First-principles data

Task: estimate the GFN1-xTB (tight binding) result for boron phosphide in No. 136.
Answer: mean atomic volume 12.7 A^3/atom
Experimentally, BP (F-43m) has a volume of 11.77 Å³/atom (diffraction).